First-principles data

| formula | space group | case | expt. | method | volume [Å³/atom] |
|---|---|---|---|---|---|
| CsLiInCl5 | P4/nmm | - | - | r2SCAN+rVV10 | 25.2 |
| Ta3Te3Se | P6_3/m, no. 176 | nonmagnetic calculation | - | r2SCAN+rVV10 | 24.0 |
| Hf3Mo2Si3 | P6_3/mcm, no. 193 | - | - | DFT-r2SCAN | 16.5 |
| 2H-Si | - | - | Si (Fd-3m): volume = 20.02 Å³/atom (298 K, diffraction) | MEAM (force field) | 20.1 |
| SrZnNF | P4/nmm | - | - | r2SCAN+rVV10 | 14.0 |
| PtOsO4 | Cmmm, no. 65 | - | - | DFT-PBEsol | 10.8 |
| CdIn | Fd-3m, no. 227 | - | - | PET-OMat-S (machine-learned potential) | 25.7 |
| Y3In | Pm-3m, no. 221 | nonmagnetic calculation | - | DFT-PBE | 28.8 |
| chalcopyrite CuGaS2 | - | - | volume = 18.72 Å³/atom (diffraction) | DFT-r2SCAN | 18.6 |
| H3PO2 | Cmc21 | - | - | r2SCAN+rVV10 | 11.5 |
| Zr3SbH | P63/mmc | - | - | DFT-r2SCAN | 17.8 |
| Ca2HoBiO6 | R3, no. 146 | - | - | DFT-r2SCAN | 14.2 |
| Zr2B2S | R-3m, no. 166 | - | - | DFT-PBEsol | 12.9 |
| antifluorite Li2Se | Fm-3m, no. 225 | (001) biaxial strain, ε = +1% | unstrained Li2Se (Fm-3m): volume = 18.05 Å³/atom (diffraction) | DFT-PBEsol | 17.8 |
| B2 CoAl | Pm-3m, no. 221 | +0.75% axial strain in the [110] direction | - | BLYP | 12.0 |
| Ba5NiPd3Cu | Cmc2_1, no. 36 | - | - | DFT-r2SCAN | 30.6 |